Experimental results

Task: give the experimental result for Co21Nb2B6 (Cr23C6 type (tau), Fm-3m, Z = 4).
Answer: unit cell volume 1164 Å³

Q: What unit cell volume has been measured for Rb2Mo6Se6 (hexagonal quasi-1D chain structure, P63/m, Z = 1, X-ray diffraction)?
A: 333 Å³.

Q: What unit cell volume has been measured for CuH6C4N3 (I-42d, 112 atoms per cell, 293 K, diffraction)?
A: 1040 Å³.

Task: give the experimental result for KH2AsO4 (tetragonal, I-42d, 32 atoms per cell, 291 K).
Answer: unit cell volume 416.6 Å³